DFT results

Within GW (G0W0 from PBE), rock-salt MgS [Fm-3m] ([001] axis strained by +3%, remaining dimensions unchanged) is found to have a calculated band gap of 4.03 eV.
L21 TaNi2Ga was studied in PBEsol (remark: without LO-TO splitting), where its maximum zone-center phonon frequency (no LO-TO splitting) equals 198 cm-1.
Within r²SCAN+rVV10, orthorhombic Rb2SiAs2 [Ibam] is found to have a density of 3.66 g/cc, an energy above the convex hull of competing phases of -94 meV per atom and an E_coh of 3.10 eV per atom.
Within r²SCAN+rVV10, tetragonal Cs2GeClF5 [I4mm] is found to have a ΔE_f of -2.82 eV per atom.
Within PBEsol+DMFT at 600 K, orthorhombic Li2CrO3 [Immm] (double counting: following, kelvin: 600) is found to have a percentage of magnetic-ion-derived states at the poorer edge of the DMFT gap E_g, reported as 0 if E_g is zero or set by a wide band of 0.0 %.
2H-CuGaO2 [P6_3/mmc] (-0.5% isotropic strain within the (11-20) plane) was studied in LDA (remark: doubtful), where its directional harmonic mean hole mass ⟨1/m_h*⟩⁻¹ equals 3.140 m0.
Within r²SCAN+rVV10, Rb2AgVSe4 [Fddd] is found to have a density of 4.43 g/cc, an energy above the convex hull of competing phases of 25 meV per atom and an E_coh of 3.56 eV per atom.
Within PBE, monoclinic InAlGa2P4 [Cm] is found to have an average electron effective mass of 0.22 m0.
an InP(110) slab (8.3 Å thick layer) was studied in LDA, where its calculated band gap equals 1.28 eV. Measurements on bulk InP (F-43m) find a band gap of 1.34 eV (298 K).
Within PBEsol, rhombohedral CaCN2 [R-3m] is found to have a unit cell dimension a of 3.663 angstrom, a lattice parameter c of 14.78 angstrom, a density of 2.324 g/cc and an average nearest-neighbor distance ⟨d_NN⟩ of 1.538 angstrom. When CaCN2 (R-3m) is measured, a = 3.68, c = 14.88 Å (F5_1 type) and the density is 2.29 g/cm³ (trigonal, 293 K).
tetragonal Ba2IrH4 [I4/mmm] was studied in r2SCAN, where its electron-phonon resistivity at 300 K equals 18.4 micro-ohm cm.
Within r2SCAN, tetragonal Pd5TlP [P4/mmm] is found to have a Drude plasma frequency calculated with r2SCAN of 3.28 eV, a ρ(300 K) for 8 nm × 8 nm wire from r2SCAN of 34.3 micro-ohm cm, a Ziman resistivity ρ_e-ph at T = 77 K (r²SCAN) of 2.49 micro-ohm cm, a temperature coefficient of the phonon-limited resistivity at room temperature in r2SCAN of 0.36 % per K, a Drude relaxation time at room temperature (r2SCAN) of 32.9 fs and a ρ_max/ρ_min over crystal directions of 1.67.
MgAl2O4 spinel (at 3 GPa) was studied in PBEsol, where its lowest zone-center optical phonon frequency (negative if imaginary) equals 254.7 cm-1, its Tr(κ_L)/3 at room temperature equals 37.80 W m⁻¹ K⁻¹ and its Tr(κ_L)/3 at room temperature with zero isotopic mass variance equals 38.28 W m⁻¹ K⁻¹. In experiments on MgAl2O4 (spinel, Fd-3m) at ambient pressure, the thermal conductivity is 0.15 W/(cm K), or 15 W/(m K) (single crystal, 298 K).
Within r²SCAN+U, orthorhombic BeFe2O4 [Pnma] is found to have a calculated minimum vertical gap between the valence and conduction bands of 1.86 eV.
monoclinic Bi2CdS3Cl2 [C2/m] was studied in r2SCAN, where its calculated band gap equals 1.33 eV.
Li3Rh2In3 [I-42d] was studied in r2SCAN, where its density equals 7.27 g/cc, its E_coh equals 3.31 eV per atom and its Fermi-level density of states equals 0.42 per eV per atom.
monoclinic Sb2OS2 [P2_1/c] was studied in r²SCAN+D4, where its volume equals 21.8 Å3/atom. In the lab, Sb2OS2 (P-1) shows a volume of 21.36 Å³/atom (diffraction).
orthorhombic Li5TlS4 [Pmm2] was studied in a learned potential, which relaxed it where DFT didn't, where its volume after relaxation with a machine-learning potential only equals 18.36 Å3/atom, its ΔE_f (MLIP-only relaxation) equals -1.181 eV per atom and its energy above hull after MLIP-only relaxation equals 57 meV per atom.
Within PBEsol, rhombohedral K3Li3PAs [R3m] is found to have a unit cell dimension a of 5.855 angstrom and a lattice parameter c of 21.69 angstrom.
Within PBE, trigonal Hf4TiN4Cl [P-3m1] is found to have a volume of 13.7 Å3/atom.
trigonal TaNbSSe3 [P3m1] (-1.5% isotropic strain within the (0001) plane) was studied in PBE+D3(BJ), where its volume equals 19.8 Å3/atom.
trigonal Cd2SSe [P3m1] (+1% [0001] uniaxial strain) was studied in PBE (remark: doubtful), where its static relative permittivity equals 11.2.
Within rev-vdW-DF2, a 2D slab of tetragonal Fe2PCl [P4mm] (3 ML) is found to have a cleavage energy of 0.45 J/m².
gallium-doped germanium grown at 850 °C with a dopant concentration of 10^19.75 cm⁻³ was studied in VASP (PBEsol with hybrid band edges) (remark: in holes, at the solubility limit), where its base-10 logarithm of the doping limit per cm³ equals 20.63.